Calculated properties

## half-Heusler ZrCoSb (#216)
r2SCAN results
hole conductivity effective mass (directional harmonic mean): 1.195 m₀

## InP₃O₉ (#9)
LDA results
remark: doubtful
hole conductivity effective mass (directional harmonic mean): 2.729 m₀

## Ga₂AlN₃ (#119)
PBE results
hole conductivity effective mass (directional harmonic mean): 0.428 m₀

## ordered Ga₀.₂₅Al₀.₇₅Sb (#115)
PBE+D3(BJ) results
hole conductivity effective mass (directional harmonic mean): 0.143 m₀

## zinc-blende ZnTe, 1 GPa
PBEsol results
hole conductivity effective mass (directional harmonic mean): 0.188 m₀
Hill-averaged shear modulus GH: 24.27 GPa
aggregate Young's modulus Y (VRH): 63.71 GPa
elastic modulus C11: 77.37 GPa
elastic modulus C12: 46.26 GPa
measured: ZnTe (F-43m) at ambient pressure: shear modulus = 23.5 GPa, Young's modulus = 61.3 GPa (bulk sample, nanoindentation), C12 = 40.7 GPa (300 K); ZnTe (cubic, F-43m) at ambient pressure: C11 = 71.3 GPa; ZnTe (zincblende, F-43m) at ambient pressure: hole mass = 0.65 m_e (300 K)

## BN (F-43m), -1% biaxial strain in the (111) plane
GLLB-SC results
hole conductivity effective mass (directional harmonic mean): 0.555 m₀

## CaCl₂ (#225)
rSCAN results
hole conductivity effective mass (directional harmonic mean): 0.962 m₀

## InAl₂Sb₃ (#119)
r2SCAN+D3(BJ) results
hole conductivity effective mass (directional harmonic mean): 0.160 m₀

## HfSSe (#11), two-dimensional (2D) nanosheet, 3L
PBE+D3(BJ) results
hole conductivity effective mass (directional harmonic mean): 0.210 m₀

## perovskite HgTiO₃ (#167), under uniaxial strain of +2% in the [11̄00] direction
PBEsol results
remark: doubtful
hole conductivity effective mass (directional harmonic mean): 3.889 m₀

## zinc-blende SiC, under uniaxial strain of -2% in the [110] direction
PBE+D3 results
remark: doubtful
hole conductivity effective mass (directional harmonic mean): 0.507 m₀
E_strain: 6.095 meV/atom
axial stress under uniaxial loading (tensile positive): -9.561 GPa
measured: unstrained SiC (3C, F-43m): hole mass = 0.45 m_e

## c-BP
PBEsol results
hole conductivity effective mass (directional harmonic mean): 0.278 m₀
Hill-averaged shear modulus GH: 163.7 GPa
aggregate Young's modulus Y (VRH): 371.2 GPa
elastic modulus C11: 345.8 GPa
elastic modulus C12: 80.32 GPa
measured: shear modulus = 136 GPa, Young's modulus = 324 GPa, C11 = 315 GPa (293 K), C12 = 83 GPa (single crystal, picosecond interferometry at room temperature)

## InAlO₃ (#160), -1.2% biaxial strain parallel to (0001)
PBEsol results
remark: doubtful
hole conductivity effective mass (directional harmonic mean): 1.449 m₀

## Sc₂InGaO₆ (#146)
r2SCAN results
remark: doubtful
hole conductivity effective mass (directional harmonic mean): 2.266 m₀

## Si₃N₂O₃ (#36)
LDA results
remark: doubtful
hole conductivity effective mass (directional harmonic mean): 1.567 m₀

## AlBAs₂ (#115), +2% biaxial strain parallel to (001)
PBE+D3(BJ) results
hole conductivity effective mass (directional harmonic mean): 0.219 m₀
E_strain: 7.240 meV/atom
average in-plane stress (σxx + σyy)/2 (tensile > 0): 3.104 GPa

## HfZr₂SiO₈ (#82)
PBE results
hole conductivity effective mass (directional harmonic mean): 2.208 m₀

## ordered Ga₀.₅Al₀.₅P (#156), 1 GPa
PBE results
hole conductivity effective mass (directional harmonic mean): 0.321 m₀

## Hf₂TiO₆ (#164)
r2SCAN+rVV10 results
hole conductivity effective mass (directional harmonic mean): 0.698 m₀

## NaNCO (#160), -1% biaxial strain parallel to (0001)
PBE results
hole conductivity effective mass (directional harmonic mean): 2.391 m₀

## SnCdSe₂, two-dimensional (2D) nanosheet, +3% uniaxial strain along the shortest lattice vector, other dimensions fixed
PBE results
hole conductivity effective mass (directional harmonic mean): 0.689 m₀
E_strain: 3.362 meV/atom
uniaxial stress as force per unit width (positive for tension): 0.673 N/m

## rock-salt BaS, -2% biaxial strain parallel to (001)
PBE+D3(BJ) results
hole conductivity effective mass (directional harmonic mean): 0.537 m₀
E_strain: 10.55 meV/atom
average in-plane stress (σxx + σyy)/2 (tensile > 0): -2.625 GPa

## InBPSb (#156)
LDA results
remark: doubtful: the gap is so narrow that the bands may be inverted
hole conductivity effective mass (directional harmonic mean): 0.199 m₀

## Ba₂AsCl (#166)
PBEsol results
remark: doubtful
hole conductivity effective mass (directional harmonic mean): 1.160 m₀